Calculated properties

CuAlCl4 in P-42c, Ni on Cu's site / r2SCAN with HSE06 band edges / transition level above valence band (+1/0): 1.28 eV / transition level below conduction band (+1/0): 3.21 eV / transition level above valence band (0/-1): 3.38 eV / transition level below conduction band (0/-1): 1.11 eV
alpha-SrSiO₃ in C2/c, No. 15, mobile holes (h⁺) / HSE06 + SOC (remark: The holes are so heavy that they may hop rather than move in bands, which the calculation assumes) / Seebeck coefficient at 300 K (doping 1e+18 per cm³): 760 μV/K / Seebeck coefficient at 300 K (doping 1e+19 per cm³): 562 μV/K / Seebeck coefficient at 300 K (doping 1e+20 per cm³): 363 μV/K / Seebeck coefficient at 300 K (doping 1e+21 per cm³): 164 μV/K
AgBi5S8 in F-43m / r2SCAN+rVV10 and r2SCAN / strongest infrared line: 219 cm-1 / strongest infrared line's intensity: 4489 km/mol / total infrared intensity: 7973 km/mol / highest polar longitudinal frequency: 278 cm-1
HgZnSe₂ in Pmn2₁, No. 31 / HSE06 / theoretical band gap: 0.87 eV
Cs₂NpO₄ in I4/mmm, No. 139 / r²SCAN / bulk over shear modulus: 1.89 / longitudinal sound speed: 3.42 km/s / transverse sound speed: 1.91 km/s / mean sound speed: 2.13 km/s / Debye temperature: 231 K / minimum lattice thermal conductivity: 0.54 W/(m K)
ZnGeO3 in Pmma / r²SCAN / electrons per atom (filled shells, Zn 3d): 9.9 / band centre from the valence band top (filled shells, Zn 3d): -4.79 eV / electrons per atom (filled shells, Ge 4s): 0.5 / band centre from the valence band top (filled shells, Ge 4s): -8.46 eV / electrons per atom (filled shells, Ge 4p): 1.0 / band centre from the valence band top (filled shells, Ge 4p): -5.34 eV
CdCl2-type NiO₂ / r2SCAN+U+rVV10 and r2SCAN+U / mean longitudinal polar phonon: 85 meV
NiPt₂Au₉ in C2/m, No. 12 / HSE06 / formation energy: 0.05 eV/atom
Ca₃Y₂Mg₄ in P3̄m1, No. 164 / r²SCAN / formation energy: -0.03 eV/atom
C₁₂H₃₂CaO₁₉ in C2, No. 5 / r2SCAN+rVV10 / volume: 7.8 Å³/atom
Ga₂GeO₄ in Ama2, No. 40, at 600 K / r²SCAN / cubic forces at classical thermal displacements percent of harmonic: 24 / four phonon percent of heat carrying phonons scattering: 41 / tunnelling percent of conductivity: 23
MgCo₂RuC in P4/mmm, No. 123 / r²SCAN (remark: metallic, and in good metals electrons carry most of the heat) / bulk over shear modulus: 2.31 / longitudinal sound speed: 6.27 km/s / transverse sound speed: 3.28 km/s / mean sound speed: 3.67 km/s / Debye temperature: 482 K / minimum lattice thermal conductivity: 1.4 W/(m K)
TaNi₂ in Immm, No. 71 / r2SCAN-L / volume: 13.1 Å³/atom [experiment: TaNi2 (I4/mmm): volume = 13.23 Å³/atom (diffraction)]
Al2SiTe in I-42d / r2SCAN and r2SCAN+rVV10 (remark: signs depend on the cell's orientation) / ions' part of the Pockels coefficient (r63): -0.19 pm/V / ions' part of the Pockels coefficient (r41): -0.31 pm/V
Sc5Si3 in P63/mcm, neutral Sc vacancy (15-fold site), 32-atom cell, Si-rich / rVV10 (remark: doubtful: it includes the strain energy of another functional's geometry) / formation energy: 2.16 eV
RuPtAl2 in P4/mmm / HSE06 / theoretical band gap: 0.00 eV
Y3CuO in Cmcm, (100) surface, 3.6 Å film / BEEF-vdW / work function: 3.01 eV
CaAl₂TiN₄ in R3̄m, No. 166, (011̄2) slab / r²SCAN (remark: may be polar) / surface energy: 2.63 J/m2
TaNbFe₄ in P3̄m1, No. 164 / GAM / density of states within about 0.4 eV of the Fermi level: 0.981 states/eV per atom / spin polarisation near the Fermi level: 19.90 % / largest spin moment on one atom: 2.551 μB
Sc₃CoPd₂ in P4/mmm, No. 123 / r²SCAN / nearest neighbours (Sc–Co): 2.75 Å / nearest neighbours (Sc–Pd): 2.82 Å
cubic Cu₃N / r²SCAN / rms displacement along one axis at 298 K (Cu): 0.106 Å / rms displacement along one axis at 298 K (N): 0.080 Å
MnPt₁₅In₄ in P4/mmm, No. 123 / r2SCAN + SOC / magnetic anisotropy constant: -0.52 MJ/m³ / magnetic anisotropy energy: -1.0 meV per magnetic atom / spin magnetisation: 0.16 T
Sr₃ScCrO₆ in R3̄c, No. 167 / r2SCAN+U and HSE06 / highest polar longitudinal frequency: 640 cm-1
MnNiRuGe in F4̄3m, No. 216 / r²SCAN / magnetisation: 1.13 T / spin polarisation at Fermi level: 90 %
V₁₂MoAl₃ in Pmmm, No. 47 / r²SCAN / mean Bader basin volume (V): 12.9 Å³ / mean Bader basin volume (Mo): 20.3 Å³ / mean Bader basin volume (Al): 14.7 Å³
CrMn₂CuN in P4̄m2, No. 115 / r²SCAN / plasma frequency: 2.98 eV / rms Fermi velocity: 3.53 ×10⁵ m/s / resistivity times mean free path: 20.3 ×10⁻¹⁶ Ω m² / lowest plasma frequency: 1.78 eV / highest plasma frequency: 3.43 eV / resistivity times mean free path along best axis: 15.6 ×10⁻¹⁶ Ω m²
Cu₂MoSe₄ in P4̄2m, No. 111, vacant Cu site (VCu) / r2SCAN+rVV10 with HSE06 band edges / unpaired electrons (charge 0): 1 / unpaired electrons (charge -1): 0.00
HfTiNb₂Si₈ in P2, No. 3 / rev-vdW-DF2 / volume: 15.0 Å³/atom
LuZrN2 in R-3m / Eliashberg theory (on r2SCAN's linear response, with PBEsol's spin-orbit correction) / Sommerfeld coefficient γ in r2SCAN, with any correction for spin-orbit coupling: 3.37 mJ/(mol K²) / superconducting temperature by anisotropic Eliashberg theory in r2SCAN, with any correction for spin-orbit coupling: 2.8 K / electron-phonon coupling λ: 0.50 / superconducting temperature by isotropic Eliashberg theory in r2SCAN, with any correction for spin-orbit coupling: 2.6 K / spread of the superconducting gap over the Fermi surface in r2SCAN, with any correction for spin-orbit coupling: 36 % / London penetration depth without defects in r2SCAN, with any correction for spin-orbit coupling: 38 nm
NaAg₃Ga₂ in P6/mmm, No. 191, (202̄1) slab / r²SCAN / surface energy: 0.75 J/m2
ScZrCoZn in P4mm, No. 99 / PBEsol+DMFT / largest lasting moment of a d shell in the paramagnet: 0.462 μB / largest instantaneous moment of a d shell: 1.496 μB / mass enhancement of the quasiparticles: 1.361
Ni₁₅CuSn₄ in P4/mmm, No. 123 / r²SCAN / nearest neighbours (Ni–Cu): 2.45 Å / nearest neighbours (Ni–Ni): 2.45 Å / nearest neighbours (Ni–Sn): 2.60 Å